Simulation summary

Task: estimate the r²SCAN+rVV10 result for InPuSn2Cl8 (P-1).
Answer: conduction-band effective mass 16.00 m0

Q: What does r²SCAN give for the Sc₃CoIn₂ (100) surface (P4/mmm) (3 Sc termination above CoIn₂ and, on the other side, CoIn₂ termination above 3 Sc)?
A: The average surface energy is 1.61 J m-2 and the mean surface stress (fxx + fyy)/2 (tension positive) is 0.9 N/m.

In experiments on CuFeSe2 (P-42c), the volume is 21.12 Å³/atom (diffraction).
Task: estimate the HSEsol result for CuFeSe₂ (P-4m2).
Answer: average volume per atom 20.9 Å^3/atom

Q: What does r²SCAN give for Sc₃Hf₃NbN₈ (R-3m)?
A: The ε″ (interband, 3 eV) is 7.2 and the ε″ (interband, 5 eV) is 4.6.